Measured properties

formula & method & cell volume V \\
\hline
SrH2 (Pnma, Z = 4, powder X-ray diffraction) & experiment & 181 Å³, or 15.09 Å³ per atom \\
Mn2FeSi (F-43m, 16 atoms per cell, polycrystal, 295 K, X-ray diffraction) & experiment & 182.5 Å³, or 11.40 Å³ per atom \\
H4C5IN (Fdd2, 88 atoms per cell, 143 K, diffraction) & experiment & 1179 Å³, or 13.40 Å³ per atom \\
BaGaSiH (P3m1, 4 atoms per cell, diffraction) & experiment & 84.45 Å³, or 21.11 Å³ per atom \\
CaAl2 (MgCu2 type, Fd-3m, 24 atoms per cell) & experiment & 518.7 Å³, or 21.61 Å³ per atom \\
Mg (hcp, P63/mmc, 2 atoms per cell, 298 K, average of several determinations) & experiment & 46.48 Å³, or 23.24 Å³ per atom \\
TlSbTe2 (R-3m, hexagonal axes, 12 atoms per cell, diffraction) & experiment & 395.2 Å³, or 32.93 Å³ per atom \\
Nd2CuO4 (tetragonal, I4/mmm, Z = 2) & experiment & 188.3 Å³, or 13.45 Å³ per atom \\
CaZn5 (CaZn5 type, P6/mmm, 6 atoms per cell) & experiment & 106.5 Å³, or 17.74 Å³ per atom \\
CaMn6SiO12 (I41/acd, 160 atoms per cell, diffraction) & experiment & 1682 Å³, or 10.52 Å³ per atom \\
NaN3 (NaHF2 type, R-3m, 12 atoms per cell, hexagonal axes) & experiment & 173.5 Å³, or 14.45 Å³ per atom \\
CuFeS2 (chalcopyrite, tetragonal, I-42d, 16 atoms per cell, 4.2 K, powder neutron diffraction) & experiment & 291.1 Å³, or 18.19 Å³ per atom \\